{"compound": "PdFe₄Cr", "space_group": "F-43m, cubic", "method": "DFT (PBEsol)", "remark": "doubtful; without LO-TO splitting", "highest-frequency Γ mode without LO–TO splitting [cm^-1]": 374}
{"compound": "Ga4Se3S", "space_group": "P63mc", "system": "holes", "method": "HSE06 + spin-orbit coupling", "Seebeck coefficient at 300 K and a carrier concentration of 1e+18 cm⁻³ [μV K⁻¹]": 478}
{"compound": "AuRu₂Y₃", "space_group": "P4/mmm, tetragonal", "system": "Cd(Au), substitution level 1/4", "method": "SOGGA", "remark": "doubtful: it includes the strain energy of another functional's geometry", "energy of substitution [eV]": 1.0}
{"compound": "Rh–In₂AsP(110) interface", "method": "r2SCAN meta-GGA", "interface energy E_int [J/m2]": -0.55}
{"compound": "HoPrH₂Br₄", "space_group": "P-6m2, hexagonal", "method": "r2SCAN+rVV10 shifted to the HSE06 gap", "long-wavelength limit of the optical refractive index n_∞": 2.08, "electronic contribution to the dielectric constant": 4.34, "refractive index n (λ = 589 nm)": 2.14, "optical anisotropy Δn in the long-wavelength limit": 0.084, "optical birefringence at 589 nm": 0.099, "Abbe number V_d": 25}
{"compound": "C₄H₁₈Cl₆Hg₃N₂O₂S₂", "space_group": "P-1, triclinic", "method": "r2SCAN+rVV10", "computed smallest direct gap [eV]": 3.31, "computed fundamental gap including spin–orbit effects [eV]": 3.18}
{"compound": "IrCoCeGe₂", "space_group": "I-4m2, tetragonal", "method": "PET-OMat-S (machine-learned potential)", "remark": "without LO-TO splitting", "highest-frequency Γ mode without LO–TO splitting [cm^-1]": 261}
{"compound": "Ti2TaP2", "space_group": "P4/mbm", "method": "r2SCAN meta-GGA", "450 nm reflectance [%]": 47, "550 nm reflectance [%]": 49, "633 nm reflectance [%]": 55, "650 nm reflectance [%]": 57}
{"compound": "AuCu₄Dy", "space_group": "F-43m, cubic", "method": "r2SCAN meta-GGA", "5d-projected electron count per Dy site in the occupied bands": 2.6, "centroid of the occupied Dy 5d PDOS (E_F = 0) [eV]": -2.95, "3d-projected electron count per Cu site in the occupied bands": 9.7, "centroid of the occupied Cu 3d PDOS (E_F = 0) [eV]": -3.07, "5d-projected electron count per Au site in the occupied bands": 9.6, "centroid of the occupied Au 5d PDOS (E_F = 0) [eV]": -4.86}
{"compound": "BaGa2Se2Te2", "space_group": "Cccm", "method": "HSE06 hybrid DFT", "computed minimum direct band gap [eV]": 1.952, "hole conductivity effective mass (directional harmonic mean) [m0]": 0.628, "modulus of rigidity (Hill average) [GPa]": 14.24, "isotropic Young's modulus in the Voigt–Reuss–Hill (VRH) scheme [GPa]": 35.82, "isotropic Poisson ratio (VRH)": 0.258, "aggregate compressional wave velocity V_P [km s⁻¹]": 2.969}
{"compound": "Fe₂YGe₂", "space_group": "I4/mmm, tetragonal", "method": "r2SCAN meta-GGA", "square root of the per-axis mean-square displacement (MSD) of Y at 0 K [angstrom]": 0.038, "square root of the per-axis mean-square displacement (MSD) of Fe at 0 K [angstrom]": 0.043, "square root of the per-axis mean-square displacement (MSD) of Ge at 0 K [angstrom]": 0.039}
{"compound": "Y₂MoO₁₂Se₃", "space_group": "P-1, triclinic", "system": "Cl(O), Wyckoff position 2i (0.21, 0.17, 0.95), at the chemical potential limit that most favours the defect", "method": "r2SCAN with HSE06 band edges", "formation energy E_f of the defect with charge +1 for a Fermi level at the top of the valence band [eV]": -0.04, "formation energy E_f of the defect with charge 0 for a Fermi level at the top of the valence band [eV]": 2.50, "formation energy E_f of the defect with charge -1 for a Fermi level at the top of the valence band [eV]": 6.73}
{"compound": "VSrF₆", "space_group": "P-1, triclinic", "method": "r2SCAN+U and HSE06", "maximum polar-mode LO frequency ω_LO [cm^-1]": 734}
{"compound": "SnZrTe", "space_group": "P4/nmm, tetragonal", "method": "r2SCAN meta-GGA", "ħω_max [meV]": 26}
{"compound": "C₁₈H₁₂Cl₂MnN₆", "space_group": "P-1, triclinic", "method": "r2SCAN+rVV10", "V/N [A^3/atom]": 11}
{"compound": "monoclinic Mo₃Al₂O₁₂", "method": "r2SCAN+D3", "remark": "D3 may have made this false", "static k value": 7}
{"compound": "BaB4S7", "space_group": "Pmn21", "method": "r2SCAN meta-GGA", "density [g/cm^3]": 3.35, "energy relative to the most stable decomposition products [meV atom⁻¹]": 15, "cohesion energy [eV atom⁻¹]": 4.82}
{"compound": "EuH₂", "space_group": "P6₃/mmc, hexagonal", "method": "r2SCAN meta-GGA", "interband absorption edge [eV]": 0.44, "solar-weighted absorptance of an optically thick sample [%]": 75, "VLT (10 nm film) [%]": 73, "hyperbolic bandwidth [eV]": 0.00, "average interband contribution to Im(ε) in the 800–2500 nm range": 6.8}
{"compound": "Sc3Ni2Al", "space_group": "P4/mmm", "method": "r2SCAN meta-GGA", "V/N [A^3/atom]": 17}
{"compound": "PuSr₂RbO₅", "space_group": "Immm, orthorhombic", "method": "r2SCAN meta-GGA", "formation energy [eV atom⁻¹]": -2.9}
{"compound": "ordered Ba₁.₅Sr₀.₅Si", "space_group": "Pmc2₁, orthorhombic", "system": "free carriers (electrons)", "method": "r2SCAN + spin-orbit coupling", "remark": "The undoped crystal's own electrons and holes change the coefficient by 10 μV/K or more up to 10¹⁸ per cm³ at 600 K and up to 10¹⁹ at 900 K, and the second set's often at heavier doping and lower temperature too. Those values hang on the gap, and on giving electrons and holes the same relaxation time. r2SCAN usually makes a gap too narrow. HSE06 gives these bands a gap of 0.60 eV", "peak thermoelectric power factor per relaxation time at 300 K [×10¹⁰ W/(m K² s)]": 3.1, "peak thermoelectric power factor per relaxation time at 900 K [×10¹⁰ W/(m K² s)]": 20}
{"compound": "Cu₂Zr₂Si₃", "space_group": "Cmcm, orthorhombic", "method": "r2SCAN meta-GGA", "elastic stiffness constant C44 [GPa]": 43.8, "elastic stiffness constant C55 [GPa]": 115, "elastic stiffness constant C66 [GPa]": 91.5}
{"compound": "Mn₅Ti₆Si", "space_group": "Pmmn, orthorhombic", "method": "r2SCAN meta-GGA", "K_0 [GPa]": 123}
{"compound": "ordered Ta₀.₅Nb₀.₅Au", "space_group": "Pmma, orthorhombic", "method": "r2SCAN meta-GGA", "V/N [A^3/atom]": 18}
{"compound": "orthorhombic CuSbS₂(001) grown on monoclinic TaON(111)", "method": "r2SCAN+rVV10 with HSE06 band edges", "valence band offset ΔE_v (positive if lower in the substrate) [eV]": 1.64, "conduction band offset ΔE_c (positive if lower in the substrate) [eV]": 0.206}
{"compound": "PtNb₂", "space_group": "I4/mcm, tetragonal", "system": "biaxial ε_∥ = +1.6%, (001) plane", "method": "r2SCAN meta-GGA", "min. optical phonon freq. at Γ (imag. as negative) [cm^-1]": 84.55}
{"compound": "YLaAs₂", "space_group": "P4/mmm, tetragonal", "method": "r2SCAN+rVV10", "wavelength of the reflectance dip [nm]": 540, "reflectivity at the dip wavelength [%]": 33}
{"compound": "Ag2ZnSiS4", "space_group": "Pmn21", "system": "Ag vacancy, in the growth that favours it most", "method": "r2SCAN with HSE06 band edges", "remark": "further charges may be stable", "defect formation enthalpy with the Fermi energy at midgap [eV]": -0.14}
{"compound": "TlGaTe2", "space_group": "I4/mcm", "method": "HSE06 hybrid DFT", "unit-cell parameter a [angstrom]": 8.589, "c-axis lattice parameter [angstrom]": 6.885, "experiment": "a = 8.429 Å"}
{"compound": "ScKC₂O₆", "space_group": "R-3, rhombohedral", "method": "SevenNet-0 (machine-learned potential)", "C44 [GPa]": 11.35, "isotropic Poisson ratio (VRH)": 0.287, "aggregate compressional wave velocity V_P [km s⁻¹]": 5.242, "polycrystalline shear wave velocity [km s⁻¹]": 2.863, "Θ_D (elastic) [K]": 399.8}
{"compound": "orthorhombic perovskite-type LaInO₃(100)–Pd(001) interface", "method": "r2SCAN+rVV10", "remark": "this method failed a lab check: a work of adhesion's change between two substrates", "work of separation W_sep [J/m2]": 1.70, "adhesion work (no more than twice the surface energy of the metal) [J/m2]": 1.70, "wetting angle θ [°]": 101}
{"compound": "HfSc₂MnSe₆", "space_group": "C2/m, monoclinic", "method": "r2SCAN+rVV10", "largest site-resolved magnetic moment [Bohr magnetons]": 4.32, "saturation magnetization [T]": 0.00, "FM stabilisation energy against the most favourable competing order [meV per magnetic atom]": -12}